Calculated properties

DFT-PBE predicts that β-stannous telluride has a compression modulus of 41 GPa. When it is measured, the bulk modulus is 45.7 GPa (cubic, single crystal, 80 K, from single-crystal elastic constants). DFT (r2SCAN) gives Rh2O3(II)-type gallium sesquioxide a compression modulus of 235 GPa. Experimentally, Ga2O3 (C2/m) has a bulk modulus of 182.6 GPa (single crystal, resonant ultrasound spectroscopy). DFT (r2SCAN) gives Gd2Zn6Ge3 [P-62m, no. 189] a compression modulus of 87 GPa. PET-OMAD-S (machine-learned potential) gives L12 AlCu3 [Pm-3m] a compression modulus of 137 GPa.